First-principles data

Crystal  Space group  Case  Method  Remark  Result  expt.
zirconium tantalum nitride Zr₃Ta₂N₄  P6₃/mmc, no. 194  (10-12) facet  DFT (PBEsol)  -  surface energy γ 2.48 J/m2  -
magnesium indium gallium sulfide MgInGaS₄  I-4, no. 82  at 300 K  r2SCAN meta-GGA  -  median mean free path of heat-carrying phonons 93 nm; median group velocity of heat-carrying phonons 2.3 km s⁻¹; median phonon scattering time for heat-carrying modes 36 ps  -
Cu9Se8  P1  -  r2SCAN meta-GGA  -  plasma energy ħω_p 4.26 eV; Fermi velocity vF (rms) 4.24 ×10⁵ m/s; ρ0λ product 12.2 ×10⁻¹⁶ Ω m²; minimum unscreened plasma frequency 3.36 eV; plasma frequency along the direction where it is highest 4.64 eV; product of bulk resistivity and mean free path (ρ0λ) along the optimal axis 10.2 ×10⁻¹⁶ Ω m²  -
In₃AlNAs₃  P3m1, no. 156  -  vdW-DF  -  volume 26.1 Å³/atom  -
barium indium osmium oxide BaInOsO₆  P312, no. 149  -  r2SCAN meta-GGA  -  average Bader volume of Ba 26.3 Å^3; average Bader volume of In 12.1 Å^3; average Bader volume of Os 9.6 Å^3; average Bader volume of O 15.8 Å^3  -
intermetallic Fe₃Ir₈  -  (100) thin film, about 8 Å thick ({510} on the underlying cubic axes), with Rh for the outermost Ir  HSE06 hybrid DFT  -  magnetic moment 1.11 μB per atom  -
hafnium tantalum boride HfTaB₃  Cmcm, no. 63  -  r2SCAN meta-GGA  -  Re εr at 633 nm wavelength 2.6; imaginary permittivity ε″ at 633 nm 22  -
Li3LuBr6  C2  -  r2SCAN meta-GGA  -  calculated band gap 5.05 eV  -
epsilon-Bi2O3  Pccn  -  r2SCAN meta-GGA  -  linear pressure coefficient of Eg 63.7 meV/GPa; calculated band-gap deformation potential dE_g/d ln V -1.41 eV; calculated direct-gap volume deformation potential aV -1.41 eV; inverse volume compressibility 22.1 GPa  Bi2O3 (alpha, monoclinic, P21/c): bulk modulus = 85.4 GPa (powder, 300 K, high-pressure synchrotron XRD)
intermetallic Ag₃AuSn₆  P2₁/c, no. 14  -  r2SCAN meta-GGA  -  ρλ product along the least favorable axis 17.8 ×10⁻¹⁶ Ω m²  -
barium terbium silver telluride BaTbAgTe₃  Cmcm, no. 63  at 300 K  r2SCAN+rVV10  -  lattice thermal conductivity κL 1.4 W m⁻¹ K⁻¹; lattice thermal conductivity κ_pure of isotopically pure material 1.4 W m⁻¹ K⁻¹; lattice thermal conductivity of a polycrystal with 100 nm grains 1.0 W m⁻¹ K⁻¹; phononic thermal diffusivity 1.1 mm²/s; isochoric volumetric heat capacity 1.27 MJ/(m³ K); heat-capacity-weighted anharmonic phonon linewidth as a percentage of frequency 2.2  -
GeH₃Cl  Cmc2₁, no. 36  +1% biaxial strain in the (001) plane  rVV10  -  ΔE vs. the undeformed cell 0.153 meV atom⁻¹; average of the two in-plane principal stresses (tension taken as positive) 0.155 GPa  -
monoclinic wolframite ScNbO₄  -  electron carriers  HSE06 + spin-orbit coupling  -  (PF/τ)_max (300 K) 20 ×10¹⁰ W/(m K² s); (PF/τ)_max (600 K) 38 ×10¹⁰ W/(m K² s); (PF/τ)_max (900 K) 42 ×10¹⁰ W/(m K² s)  -
cadmium zinc sulfide Cd₂ZnS₃  Imm2, no. 44  sulfur on the cadmium site, in the growth that favours it most  r2SCAN with HSE06 band edges  -  formation energy at the VBM for charge state +3 1.83 eV; formation energy at the VBM for charge state +2 1.25 eV; formation energy at the VBM for charge state +1 1.39 eV; formation energy at the VBM for charge state 0 1.97 eV; formation energy at the VBM for charge state -1 4.02 eV; formation energy at the VBM for charge state -2 5.82 eV  -
Mn3Fe8Si5  Pm-3m  -  r2SCAN meta-GGA  -  C11 382 GPa; C12 163 GPa; C44 185 GPa  -
yttrium scandium oxide Y₃ScO₆  Ia-3, no. 206  electron carriers  HSE06 + spin-orbit coupling  -  (PF/τ)_max (300 K) 3.2 ×10¹⁰ W/(m K² s); (PF/τ)_max (600 K) 8.4 ×10¹⁰ W/(m K² s); (PF/τ)_max (900 K) 14 ×10¹⁰ W/(m K² s)  -
lanthanum magnesium nickel germanide La₂MgNi₄Ge₃  P-4m2, no. 115  -  r2SCAN meta-GGA  -  E_form -0.60 eV per atom  -
MgRuPb2O6  C2/m  -  DFT (PBEsol)  -  cell parameter a 9.573 Å; cell length b 5.549 Å; cell parameter along the c axis 5.622 Å; density 8.682 g/cm³; average nearest-neighbour interatomic distance 2.043 Å; lattice angle β of the conventional cell 125.5 degrees  -
intermetallic PaRu₂Au  P4/mmm, no. 123  -  r2SCAN meta-GGA  -  absorption cross section per particle volume (C_abs/V) for a small sphere immersed in water, 400 to 700 nm 9.7 μm²/μm³; absorption cross section per particle volume (C_abs/V) for a small sphere immersed in water, 700 to 1350 nm 5.2 μm²/μm³  -
calcium iridium silicide Ca₂IrSi  R3m, no. 160  -  r2SCAN+rVV10  -  D(EF) with spin-orbit interaction 0.82 per eV per atom; cohesive energy with SOC 4.65 eV per atom  -
Fm-3m KCl(100)/Pmn2₁ AgCu₂PS₄(010) junction  -  -  r2SCAN+rVV10  -  work of interfacial separation 0.238 J/m2; closest atomic contact across the interface 2.36 Å; dipole potential step across the interface -0.730 eV  -
a-HfSiO₄ with a crystalline VC metal gate, with 7 O/nm² at the interface  -  -  r2SCAN with HSE06 band edges  a learned potential made the glass; doubtful  p-type SBH 3.867 eV  -
Y4Rh2IrGa  P4/mmm  -  r2SCAN meta-GGA  -  modulus of rigidity (G) 35.9 GPa; elastic modulus 96.9 GPa; Poisson ratio 0.35; density 8.27 g/cm³; inverse volume compressibility 107 GPa; universal anisotropy factor AU 0.18  -
β-Ga₂O₃  C2/m, no. 12  substitutional nitrogen on the oxygen site next to substitutional germanium on the gallium site  r2SCAN meta-GGA  the host may rearrange around Ge_Ga–N_O(+3)  metastable (4+/3+) CTL above the VBM -0.69 eV  -